PdHfF6 (space group R-3), (01-12) surface, ending in F over 2 F, from the bulk band edges / HSE06 / surface ionization potential (IP): 9.6 eV
orthorhombic La2GeS5 (space group Pbam) / r²SCAN / optical reflectivity R at 450 nm: 29 % / optical reflectivity R at 550 nm: 27 % / optical reflectivity R at 633 nm: 28 % / optical reflectivity R at 650 nm: 29 %
MgV4O10 (space group P-1) / r2SCAN+U / electron effective mass m_n* (density of states): 4.6 m₀ / effective density of states in the conduction band at 300 K: 2.5e+20 per cm³ / ΔE to next CB (same spin): 0.03 eV / absolute energy difference between the majority- and minority-spin conduction band edges: 0.13 eV / effective mass of holes: 4.2 m₀ / density-of-states mass m_d* for holes: 3.9 m₀
I-42d CuAlS2(110) on C2/c SrSiO3(11-1) / r2SCAN+rVV10 with HSE06 band edges / ΔE_v (CuAlS2 relative to SrSiO3): 2.14 eV / ΔE_c (CuAlS2 relative to SrSiO3): -1.18 eV
CuInS2 (space group Pna21), (010) surface, 11.6 Å film / LDA / surface ionization potential (IP): 5.3 eV [measured: CuInS2 (I-42d): surface ionisation energy = 5.05 eV]
AgAu3ZnGa (space group P21/m) / r²SCAN / absorptive part of the interband relative permittivity at 3 eV: 6.8 / absorptive part of the interband relative permittivity at 5 eV: 4.5
tetragonal SnRu2Sc (space group P4/mmm) / r²SCAN / absorption cross section per unit volume of a small sphere in water from 400 to 700 nm: 11 μm²/μm³ / absorption cross section per unit volume of a small sphere in water from 700 to 1350 nm: 8.7 μm²/μm³
delafossite LaCuO2 (space group R-3m), +1.6% biaxial strain in the (10-10) plane / PBEsol+D3(BJ)-ATM / strain-induced change in total energy: 5.322 meV atom⁻¹ / average in-plane stress (tensile positive): 3.033 GPa
hexagonal Al5W (space group P6_322) / PBEsol+SOC / a-axis resistivity at 300 K: 10 μΩ·cm / resistivity parallel to c at 300 K: 16 μΩ·cm
R-3m Bi2Te2Se (0001) covered by P2_1/c Bi2O3 (010) / r2SCAN+rVV10 with HSE06 band edges / ΔE_v (Bi2O3 relative to Bi2Te2Se): -0.424 eV / ΔE_c (Bi2O3 relative to Bi2Te2Se): 2.34 eV
triclinic VAg2CaO4 (space group P-1), NSP calculation / r2SCAN+U / formation enthalpy: -2.0 eV atom⁻¹
Ce2Ru2In3 (space group Pnma) / r²SCAN / volume: 22 A^3/atom
beta-V2N / r²SCAN / volume: 10 A^3/atom
orthorhombic Ga2BaTe4 (space group Cccm), electrons as charge carriers / HSE06+SOC / Seebeck coefficient at 600 K and a carrier concentration of 1e+18 cm⁻³: -406 uV/K / Seebeck coefficient at 600 K and a carrier concentration of 1e+19 cm⁻³: -215 uV/K / Seebeck coefficient at 600 K and a carrier concentration of 1e+20 cm⁻³: -74 uV/K
CaSnSe2 (space group P4/mmm) / PBEsol (remark: without LO-TO splitting) / highest phonon wavenumber at q = 0 (without LO–TO splitting): 184 cm⁻¹
AgAuIn (space group I4mm) / r²SCAN / bulk resistivity times mean free path along the axis where the product is largest: 11.1 ×10⁻¹⁶ Ω m²
hexagonal CuBr (space group P6_3/mmc) / r²SCAN / Br quadrupolar coupling magnitude: 195 MHz / highest-frequency Br NQR line: 97.7 MHz
monoclinic FeCaTl2Cl6 (space group P2_1/c) / r2SCAN+U+rVV10 / 6s orbital population per Tl atom (occupied states): 2.0 / centre of gravity of the occupied Tl 6s states with respect to the top of the valence band: -3.32 eV / 6p orbital population per Tl atom (occupied states): 0.7 / 3d orbital population per Fe atom (occupied states): 6.2 / centre of gravity of the occupied Fe 3d states with respect to the top of the valence band: -3.53 eV / 3p orbital population per Cl atom (occupied states): 5.6
MgPt2Al (space group Fm-3m) / r²SCAN / closest Mg–Pt contact distance: 2.68 Å / closest Pt–Al contact distance: 2.68 Å
Sc3GaAl2N6 (space group P3m1) / MACE-MPA-0 (machine-learned potential) (remark: without LO-TO splitting) / highest phonon wavenumber at q = 0 (without LO–TO splitting): 701 cm⁻¹
monoclinic C6H10Br2N2Pt (space group P2_1/c) / r2SCAN+D3(BJ) / volume: 12 A^3/atom [measured: volume = 12.18 Å³/atom (190 K, diffraction)]
double perovskite MnCoY2O6 / r2SCAN+U / formation enthalpy: -2.9 eV atom⁻¹
monoclinic Ti2CaSrGe2O10 (space group P2_1), temp. 300 K / r²SCAN / κ_L: 3.3 W m⁻¹ K⁻¹ / lattice thermal conductivity κ_pure of isotopically pure material: 3.3 W m⁻¹ K⁻¹ / polycrystalline lattice thermal conductivity (100 nm grain size): 2.7 W m⁻¹ K⁻¹ / lattice thermal diffusivity α_L: 1.3 mm²/s / volumetric heat capacity at constant volume: 2.50 MJ/(m³ K) / anharmonic linewidth/frequency (heat-capacity-weighted, %): 2.8
monoclinic Ni2CoP2O8 (space group P2_1) / r2SCAN+U / MFP above which phonons contribute half of κ_L at 300 K from the Boltzmann transport equation with r²SCAN+U: 39.6 nm / relative weight of four-phonon processes in the scattering of heat-conducting phonons at 300 K (r2SCAN+U Boltzmann transport): 4.6 % / enhancement of lattice thermal conductivity by isotopic purification at 300 K (r2SCAN+U): 0.47 %
tetragonal Pt2ScYMg (space group I-4m2), +0.5% (001) biaxial strain / r²SCAN / volume: 21 A^3/atom
monoclinic Ca3Si2O7 (space group P2_1/c) / r²SCAN / magnetic moment: 0.0 μB/atom
cubic Cu3B7O13Cl / r²SCAN / formation enthalpy: -2.1 eV atom⁻¹
trigonal PtAgNaCl6 (space group P312) / r2SCAN+rVV10 / volume: 24 A^3/atom
orthorhombic AlZn2Ir2NiZr3 (space group Amm2) / r²SCAN / main component V_zz of the EFG tensor at Ni: 2.61 ×10²¹ V/m² / EFG asymmetry parameter η at the Ni site: 0.70 / Ni quadrupolar coupling magnitude: 10.2 MHz / highest-frequency Ni NQR line: 5.51 MHz / main component V_zz of the EFG tensor at Zn: 1.66 ×10²¹ V/m² / EFG asymmetry parameter η at the Zn site: 0.41
monoclinic Ca5B3O9F (space group Cm), F vacancy / r2SCAN with HSE06 band edges / (1+/0) level relative to the valence band maximum: 3.44 eV / (1+/0) level's depth below the conduction band minimum: 2.60 eV / (0/1-) level relative to the valence band maximum: 5.13 eV / (0/1-) level's depth below the conduction band minimum: 0.92 eV
SrZrxSn1−xO3 (x = 0.25)/LaAlxIn1−xO3 (x = 0.75) heterojunction on a (001) KTaO3 substrate / a dielectric-dependent hybrid+SOC (remark: this method failed a lab check: barrier for electrons) / ΔE_c (LaAl0.75In0.25O3 relative to SrZr0.25Sn0.75O3): 1.316 eV
orthorhombic Na3EuC3O9 (space group Ama2) / r²SCAN / mean phonon frequency ⟨ω⟩ for Na atoms: 181 cm⁻¹ / mean phonon frequency ⟨ω⟩ for Eu atoms: 135 cm⁻¹ / mean phonon frequency ⟨ω⟩ for C atoms: 1001 cm⁻¹ / mean phonon frequency ⟨ω⟩ for O atoms: 491 cm⁻¹